DFT results

## Ti2SiGe (C2/m, no. 12), -1.2% biaxial strain in the (001) plane
GGA-PBEsol results
theoretical energy gap: 0.00 eV

## Tl3ScF6 (Fm-3m)
r²SCAN results
theoretical energy gap: 3.32 eV

## LiSi2N3 (Cmc2_1, no. 36)
evGW0 results
theoretical energy gap: 7.63 eV
measured: band gap 6.4 eV (powder)

## Mn3Co6Ga2Sn (P-3m1, no. 164), -3.6% uniaxial strain along [0001]
GGA-PBE results
theoretical energy gap: 0.00 eV